Simulation summary

| formula | space group | case | method | volume per atom [Å^3/atom] | observed |
|---|---|---|---|---|---|
| Rb$_4$PtPdF$_{12}$ | #166 | 3 GPa | DFT-PBE | 16.6 | - |
| HfTiCN | #156 | - | DFT-PBEsol | 10.8 | - |
| Rb$_2$Cu$_2$GeS$_4$ | #21 | - | rev-vdW-DF2 | 22.2 | - |
| Ca$_2$ThMn$_4$Si$_4$ | #71 | - | DFT-r2SCAN | 18.9 | - |
| Li2PtP2 | P21/c | - | r2SCAN+rVV10 | 15.0 | - |
| DyMgPd | #189 | - | DFT-r2SCAN | 21.4 | - |
| TaOF$_3$ | #63 | - | r2SCAN+rVV10 | 12.8 | - |
| CsRb$_2$TlV$_2$O$_6$F$_2$ | #164 | - | DFT-r2SCAN | 20.4 | - |
| ZrCo$_2$Si$_2$ | #69 | - | PET-OMAD-S (machine-learned potential) | 13.1 | - |
| NbBr2Cl2 | Cm | - | r2SCAN+D4 | 27.7 | - |
| NiAs-type NiS | - | - | DFT (LDA) | 12.5 | volume = 13.71 Å³/atom (300 K, diffraction) |
| vacancy-ordered double perovskite Rb$_2$TeBr$_6$ | #225 | - | PET-OMat-S (machine-learned potential) | 38.3 | - |